Within r2SCAN+rVV10, the (110) facet of ZrSe3 (space group Cmcm) (terminated by Se over Se and Zr) is found to have a surface energy per unit area of 0.37 J/m^2. Within DFT (r2SCAN), In5AgBa (space group P4/mmm) is found to have a R(450 nm) of 71 %, a R(550 nm) of 73 %, a R(633 nm) of 77 % and a R(650 nm) of 77 %. Holes in SnHfSr2O6 (space group P2_1/c) was studied in r2SCAN + SOC, where its absolute Seebeck coefficient S(T = 600 K) at doping level N = 1e+18 cm⁻³ equals 832 μV K⁻¹, its absolute Seebeck coefficient S(T = 600 K) at doping level N = 1e+19 cm⁻³ equals 633 μV K⁻¹, its absolute Seebeck coefficient S(T = 600 K) at doping level N = 1e+20 cm⁻³ equals 435 μV K⁻¹ and its absolute Seebeck coefficient S(T = 600 K) at doping level N = 1e+21 cm⁻³ equals 239 μV K⁻¹. Within DFT (r2SCAN), TmNiAl4 (space group Cmcm) (remark: metallic, and in good metals electrons carry most of the heat) is found to have a bulk/shear modulus ratio of 1.56, a longitudinal sound velocity vL of 5.89 km s⁻¹, a transverse speed of sound of 3.47 km s⁻¹, an average sound velocity of 3.84 km s⁻¹, a ΘD of 447 K and a κL,min of 1.1 W m⁻¹ K⁻¹. Within r2SCAN + SOC, holes in Rb6Si2O7 (space group P21/c) (remark: The holes are so heavy that they may hop rather than move in bands, which the calculation assumes) is found to have an absolute Seebeck coefficient S(T = 600 K) at doping level N = 1e+18 cm⁻³ of 743 μV K⁻¹, an absolute Seebeck coefficient S(T = 600 K) at doping level N = 1e+19 cm⁻³ of 544 μV K⁻¹, an absolute Seebeck coefficient S(T = 600 K) at doping level N = 1e+20 cm⁻³ of 346 μV K⁻¹ and an absolute Seebeck coefficient S(T = 600 K) at doping level N = 1e+21 cm⁻³ of 149 μV K⁻¹. CuPd5As (space group P4/mmm) was studied in DFT (r2SCAN), where its nearest-neighbour Pd–As distance equals 2.48 angstrom, its nearest-neighbour Pd–Cu distance equals 2.74 angstrom and its shortest Pd–Pd bond length equals 2.74 angstrom. W4TaGe2Si8 (space group I4/mmm) was studied in DFT (r2SCAN), where its density of electronic states at εF equals 0.15 per eV per atom. Within DFT (r2SCAN), GaNi2Fe2 (space group R-3m) is found to have a 3d-projected electron count per Fe site in the occupied bands of 6.7, a DOS-weighted average of E − EF over occupied Fe 3d states of -2.99 eV, a 3d-projected electron count per Ni site in the occupied bands of 8.8, a DOS-weighted average of E − EF over occupied Ni 3d states of -2.45 eV, a 4s-projected electron count per Ga site in the occupied bands of 1.3 and a DOS-weighted average of E − EF over occupied Ga 4s states of -7.89 eV. Within r2SCAN+U, the (110) facet of MoMnF5 (space group C2/c) is found to have a surface energy per unit area of 0.50 J/m^2. The (100) facet of Au3Hf2 (space group P4/nmm) (3.5 Å film) was studied in r2SCAN+SOC (remark: doubtful: it includes the strain energy of another functional's geometry), where its surface energy per unit area equals 1.75 J/m^2. Within DFT (r2SCAN), Al2InRh2NiHf3 (space group Amm2) is found to have a Bader partial charge averaged over Hf sites of 1.59 e, a Bader partial charge averaged over Ni sites of -2.31 e, a Bader partial charge averaged over Rh sites of -2.29 e, a Bader partial charge averaged over In sites of -0.25 e and a Bader partial charge averaged over Al sites of 1.18 e. The (010) facet of InNHBr (space group Pmn2_1) (against: water) was studied in HSE06, as a correction to r2SCAN+rVV10, where its surface ionization potential from the HSE06 hybrid functional equals 7.17 eV and its depth of the HSE06 conduction band minimum below the vacuum level equals 4.55 eV. PuNiSrS3 (space group Cmcm) was studied in DFT (r2SCAN), where its density of electronic states at εF equals 0.51 per eV per atom. Within DFT (r2SCAN), AgLaC (space group C2/m) is found to have an electric field gradient (EFG) Vzz at lanthanum nuclei of -7.46 ×10²¹ V/m², an EFG asymmetry (La) of 0.20, an abs(CQ) for La of 37.2 MHz, a highest pure quadrupole resonance frequency of lanthanum of 7.93 MHz, an electric field gradient (EFG) Vzz at silver nuclei of 9.47 ×10²¹ V/m² and an EFG asymmetry (Ag) of 0.56. Ti4La5O15 (space group P2_1/c) was studied in r2SCAN+U, where its electron effective mass for density of states calculations equals 5.7 m_0, its effective conduction band density of states (300 K) equals 3.4e+20 per cm³, its ΔE to next CB (same spin) equals 0.00 eV, its energy offset to the CBM of the other spin channel equals 0.12 eV, its effective mass (holes) equals 1.8 m_0 and its hole DOS mass mdh equals 1.7 m_0. Within DFT (r2SCAN), TiZnBi2O6 (space group P4mm) is found to have a nearest-neighbour Ti–O distance of 1.77 angstrom, a nearest-neighbour Zn–O distance of 1.88 angstrom and a nearest-neighbour Bi–O distance of 2.30 angstrom. Tl2H2S (space group C2/m) was studied in r2SCAN+rVV10, where its electron effective mass along a direction 6° from [100] equals 0.20 m_0, its electron effective mass along b equals 0.37 m_0 and its electron m* at 6° relative to the a–b plane normal equals 1.0 m_0. Within vdW-DF-cx, SnC2O4 (space group C2/c) (-0.5% biaxial strain in the (001) plane) (remark: doubtful) is found to have an orientationally averaged effective hole mass (harmonic average) of 1.386 m_0. Within DFT (r2SCAN), monoclinic RbH2PO4 (space group P2_1/c) is found to have a 4p-projected electron count per Rb site in the occupied bands of 6.0, a VBM-referenced center of mass of the occupied Rb 4p partial DOS of -8.11 eV, a 1s-projected electron count per H site in the occupied bands of 0.4, a VBM-referenced center of mass of the occupied H 1s partial DOS of -7.50 eV, a 3p-projected electron count per P site in the occupied bands of 1.1 and a VBM-referenced center of mass of the occupied P 3p partial DOS of -4.89 eV. LiPd3Ga (space group Cmcm) was studied in DFT (r2SCAN), where its unscreened Drude plasma energy equals 5.90 eV, its unscreened plasma energy (minimum over polarisation directions) equals 5.70 eV, its negative of the ratio of the real to the imaginary part of the permittivity at 633 nm equals 0.63, its absorptance averaged over the solar spectrum in the opaque limit equals 34 %, its T_lum (film thickness 10 nm) equals 34 % and its width of the hyperbolic frequency range equals 0.00 eV. Cr2VScO6 (space group R3) was studied in DFT (r2SCAN) (remark: not the ground state), where its largest on-site spin moment equals 2.938 Bohr magnetons and its median of the optical transition energies equals 6.003 eV. 2H-MoTe2 (+2% uniaxial strain along [0001], other dimensions held) was studied in DD-r2SCANH, where its calculated minimum direct band gap equals 1.394 eV. In the lab, MoTe2 (P63/mmc) shows a smallest direct gap of 1.06 eV (roughly, as the A exciton's energy, at an unstated temperature, by spectroscopic ellipsometry, on exfoliated multilayer flakes). Within r2SCAN+rVV10, rhombohedral Sb2TeSe2 (0001) on tetragonal Zr3GeO8 (001) is found to have an ideal work of separation (W_sep) of 0.33 J/m^2 and a closest atomic contact across the interface of 3.27 angstrom. Within Meep, on r2SCAN with the gap of HSE06, AlLiSi (space group F-43m) is found to have a wire-grid PER at 365 nm of 52.8 dB and a transmittance of the wire-grid polariser at a wavelength of 365 nm of 38 %.